{"compound": "BaMnO3", "space_group": "P63mc", "expt.": "BaMnO3 (hexagonal, P63/mmc): ordered moment = 3 μB (for Mn, 1.8 K)", "method": "vdW-DF-cx", "spin moment of Mn [μB]": 2.15}
{"compound": "Mn3Sn", "space_group": "P63/mmc", "expt.": "ordered moment = 3 μB (for Mn, by neutron diffraction)", "method": "PBE+D3", "spin moment of Mn [μB]": 2.40}
{"compound": "L12 IrMn3", "expt.": "ordered moment = 2.6 μB (L12 (AuCu3 type), for Mn)", "method": "r2SCANh", "spin moment of Mn [μB]": 4.12}
{"compound": "2-MnP4", "space_group": "P-1", "method": "vdW-DF3-opt2", "spin moment of Mn [μB]": 0.00}